DFT results

crystal; space group; system; theory; result; experimental value
InScN2; No. 164; on the lattice of GaScN2; r2SCAN+rVV10; calculated band gap Eg 2.04 eV; -
Nb5MoRu2; No. 139; -; DFT-r2SCAN; "magnitude of the Ru quadrupole coupling constant 85.7 MHz; highest Ru NQR frequency 25.1 MHz"; -
La2YB3N6; No. 2; -; r2SCAN+rVV10; "shear modulus μ 71 GPa; modulus of elasticity 181 GPa"; -
MgMnAl2O6; No. 146; temperature: 300; Boltzmann equation in r2SCAN+U; "mean fractional linewidth ⟨Γ/ω⟩ at T = 300 K from the r2SCAN+U phonon Boltzmann equation 0.80 %; κC/(κP + κC) at T = 300 K (r2SCAN+U phonon BTE) 2.00 %"; -
thallium gallium diselenide; No. 140; -; DFT-r2SCAN; r2SCAN electronic dielectric constant 8.49; TlGaSe2 (C2/c): electronic permittivity 7.84 (in the basal plane, 300 K, Wemple-DiDomenico fit to the visible and near-infrared index)
C24H30N6O6S2; No. 2; -; r2SCAN+rVV10; "principal EFG component Vzz at the S site -1.45 ×10²¹ V/m²; ηQ(S) 0.34; magnitude of the S quadrupole coupling constant 2.43 MHz; highest S NQR frequency 1.24 MHz"; -
CaCu5; R32; -; DFT-r2SCAN; DOS(EF) 0.32 per eV per atom; -
MgAgSb; I-4c2; Mg vacancy; DFT-HSE06; "E(1−/0) - E_VBM 0.00 eV; E_CBM - E(1−/0) 0.30 eV; E(2−/1−) - E_VBM 0.01 eV; E_CBM - E(2−/1−) 0.28 eV"; -